First-principles data

Within DFT (r2SCAN), Y6GeAs5 in C2/m, #12 is found to have a Re εr at 633 nm wavelength of 4.3 and an imaginary permittivity ε″ at 633 nm of 8.2.

Within DFT (r2SCAN), Ga2Pt3Ni3 in Pmmm, #47 is found to have a Js of 0.21 T and a spin polarization at EF of -50 %.

the (110) CuAuSi surface in F-43m, #216 (8.1 Å thin film) was studied in vdW-DF3-opt1, where its calculated bandgap equals 0.00 eV.

Within r²SCAN+rVV10, C10H12CdN10O12 in P-1, #2 is found to have an E_above_hull of 288 meV atom⁻¹, an atomisation energy per atom of 4.69 eV/atom and a density of 2.27 g cm⁻³.

CsLiN2H4 in P6_222, #180 was studied in r²SCAN + SOC, where its valence-band spin splitting Δv equals 0.00 meV and its spin splitting of the conduction band equals 0.00 meV.

Within r²SCAN+rVV10, NiN4H10S2O8 in P-1, #2 is found to have a largest atomic magnetic moment of 1.67 Bohr magnetons, a Js of 0.00 T and an energy gain of the FM state over the most stable alternative spin configuration of -3 meV per magnetic atom.

the (10-10) Co6MgP4 surface in P-6m2, #187 (top layer a half layer of Mg, then Co) was studied in DFT (r2SCAN), where its E_vac − EF equals 3.68 eV.

Within r²SCAN+rVV10 with HSE06 band edges, the point defect Sn_Sb in SrSbS2F in P-1, #2 (2i site at (0.27, 0.6, 0.63), under the growth conditions most favorable for the defect) is found to have a midgap formation energy of 0.69 eV.

Co2NiTe6 in P-31m, #162 was studied in r²SCAN+rVV10, where its average Ni Bader charge equals 0.05 e, its average Co Bader charge equals 0.09 e and its average Te Bader charge equals -0.04 e.

Ga2MgSe2Te2 in C2, #5 (+2% (100) biaxial strain, out-of-plane dimension fixed) was studied in DFT (PBEsol), where its ΔE vs. the undeformed cell equals 4.938 meV atom⁻¹ and its average in-plane normal stress (+ tensile, − compressive) equals 1.335 GPa.

Within hybrid DFT (HSE06), Er2PmK3Te6 in C2/m, #12 (remark: 4f levels left out) is found to have a calculated bandgap of 1.91 eV.

CaZn3 in Pm-3m was studied in DFT (r2SCAN), where its V/N equals 19.5 Å3/atom.

Within DFT (r2SCAN), In3Rh9Y3Si2 in P-62m, #189 is found to have a principal EFG component Vzz at the Y site of 4.17 ×10²¹ V/m², an asymmetry parameter of the electric field gradient at Y of 0.11, a principal EFG component Vzz at the In site of 1.71 ×10²¹ V/m², an asymmetry parameter of the electric field gradient at In of 0.89, an unsigned quadrupole coupling constant (QCC) of In of 31.9 MHz and a highest nuclear quadrupole resonance frequency of indium of 4.96 MHz.

A neutral Ge-on-Si antisite (site 4 of 7) in Sn2Ge3Si7 in Pm (24-atom cell) was studied in HLE17, where its calculated maximum gap around the Fermi energy equals 0.697 eV and its calculated HOMO-LUMO gap equals 0.697 eV.

V3B2 in P4/mbm, #127 ((001) in-plane biaxial strain of +1.6%) was studied in vdW-DF-cx, where its near-Fermi-level density of states (DOS, window half-width ≈ 0.2 eV) equals 0.403 states/eV per atom.

Within DFT (r2SCAN), clinobarylite (Be2BaSi2O7) (remark: signs depend on the cell's orientation) is found to have a second-order nonlinear coefficient d33 of 0.84 pm/V, a second-order nonlinear coefficient d32 of -0.56 pm/V and a second-order nonlinear coefficient d31 of -0.33 pm/V.

Within hybrid DFT (HSE06), FeRe3 in P6_3/mmc, #194 (remark: doubtful) is found to have a V/N of 14.0 Å3/atom.

F-43m GaP(110) on R-3m Sr3V2O8(01-12) was studied in r²SCAN+rVV10 with HSE06 band edges, where its Ev(GaP) - Ev(Sr3V2O8) equals 3.41 eV and its Ec(GaP) - Ec(Sr3V2O8) equals 0.394 eV.

HfMgSc in P4/nmm, #129 was studied in DFT (r2SCAN), where its principal EFG component Vzz at the Sc site equals 0.48 ×10²¹ V/m², its asymmetry parameter of the electric field gradient at Sc equals 0.00, its unsigned quadrupole coupling constant (QCC) of Sc equals 2.57 MHz, its highest nuclear quadrupole resonance frequency of scandium equals 0.552 MHz, its principal EFG component Vzz at the Mg site equals 0.01 ×10²¹ V/m² and its principal EFG component Vzz at the Hf site equals 3.09 ×10²¹ V/m².

Within DFT (r2SCAN), Sn3CdPb2S6 in C2/m, #12 (remark: doubtful) is found to have an electron effective mass of 0.18 m0.

Au4Ho in I4/m, #87 was studied in DFT (r2SCAN), where its dNN(Au–Au) equals 2.97 Å and its nearest-neighbour bond length d(Ho–Au) equals 2.98 Å.

Cs6Ag3Ta2SbTe12 in C2/c was studied in r²SCAN+rVV10, where its density equals 5.41 g cm⁻³, its energy above the lowest-energy combination of other phases equals 16 meV atom⁻¹ and its atomisation energy per atom equals 3.38 eV/atom.

The point defect Cr_Si in alpha-quartz SiO2 in P3_221, #154 was studied in r²SCAN with HSE06 band edges, where its trap level Et − Ev (+2/+1) equals 0.60 eV, its trap depth Ec − Et (+2/+1) equals 7.18 eV, its trap level Et − Ev (+1/0) equals 2.11 eV, its donor ionization energy (+1/0) equals 5.67 eV, its acceptor ionization energy (0/-1) equals 5.07 eV and its trap depth Ec − Et (0/-1) equals 2.71 eV.

Pt2RhNi8 in C2/m, #12 was studied in DFT (r2SCAN), where its calculated bandgap equals 0.00 eV.

trigonal Ti6O(0001) on top of fcc Cu(111), lattice match 4 was studied in r²SCAN+rVV10, where its ideal work of separation equals 4.02 J/m², its d_min (film–substrate) equals 2.42 Å and its contact potential difference Φ(Ti6O) − Φ(Cu) equals -0.479 eV.

Within r²SCAN+D3(BJ)-ATM, C14H10N4O4 in P-1 (at 0.5 GPa) is found to have a V/N of 9.8 Å3/atom. When C14H10N4O4 (P-1) at ambient pressure is measured, the volume is 10.53 Å³/atom (298 K, diffraction).

Pd2NiTi in P4/mmm, #123 (6 GPa) was studied in EAM (force field), where its lowest zone-centre optic mode frequency (negative when imaginary) equals 131.6 cm-1.

Within DFT (r2SCAN), Ir2NdB2 in Fddd, #70 (remark: metallic, and in good metals electrons carry most of the heat) is found to have a ratio of bulk modulus to shear modulus of 3.59, a longitudinal speed of sound of 4.80 km/s, a transverse acoustic velocity of 2.16 km/s, an average speed of sound of 2.44 km/s, a Debye temperature (ΘD) of 294 K and a minimum lattice thermal conductivity of 0.83 W/m·K.

Ru7Zr4P6 in Im-3m, #229 was studied in DFT (r2SCAN), where its V/N equals 14.7 Å3/atom.

zircon-type ZrSiO4(100) on top of rhombohedral CuInO2(01-12) was studied in r²SCAN+rVV10, where its ideal work of separation equals 1.39 J/m², its d_min (film–substrate) equals 2.16 Å and its interface dipole Δ equals 0.973 eV.

AgCNS in C2/c was studied in LC-ωPBE, where its calculated bandgap equals 8.52 eV. Measurements on AgCNS (C2/c) find a band gap of 3.4 eV (powder, nanostructure, diffuse reflectance).

Within hybrid DFT (HSE06), nitronium nitrate (N2O5) is found to have a calculated lowest direct bandgap of 3.32 eV and a calculated Eg^SOC of 3.17 eV.